Calculated properties

We ran DFT (LDA) on YIr2Si2 [P4/nmm] (compare: structure) and found that its V_0 (LDA) is 16.05 A^3/atom and its LDA-calculated formation enthalpy ΔH_f at 0 K is -1.113 eV/atom. Experimentally, YIr2Si2 (P4/nmm) has a volume of 16.12 Å³/atom (293 K, diffraction).

We ran DFT (r2SCAN) on BiPt4Te3 [Imm2] and found that its volume per atom is 22 A^3/atom.

When omega-Nb is calculated with PET-OMat-S (machine-learned potential), the wavenumber of the lowest-lying optical phonon at the Brillouin zone centre (negative if imaginary) is -171.1 cm⁻¹.

When sphalerite ZnSe (+3% biaxial strain in the (110) plane) is calculated with PET-MAD-S 1.6 (machine-learned potential), the E(ε) − E(0) is 14.96 meV atom⁻¹ and the average in-plane stress (tensile positive) is 3.382 GPa.

We ran r²SCAN+U on Li7CuFe2O10 [P-1] and found that its formation energy from the elements is -1.7 eV/atom.

We ran DFT-PBEsol on GaAlP2 [P-4m2] (+3.6% biaxial strain in the (110) plane, other dimensions held) and found that its orientationally averaged effective hole mass (harmonic average) is 0.237 m₀ and its E(ε) − E(0) is 28.29 meV atom⁻¹.

When KLiBr2 [Fd-3m] is calculated with r²SCAN+rVV10, the volume per atom is 27 A^3/atom.

We ran DFT-PBEsol on TiNbRu2 [P4/mmm] and found that its DOS within ~0.2 eV of E_F is 0.756 states/eV per atom, its mean Fermi speed is 3.493 10⁵ m/s, its G_Hill is 90.74 GPa, its Young's modulus E in the Hill approximation is 242.3 GPa, its c11 is 380.5 GPa and its c12 is 155.3 GPa.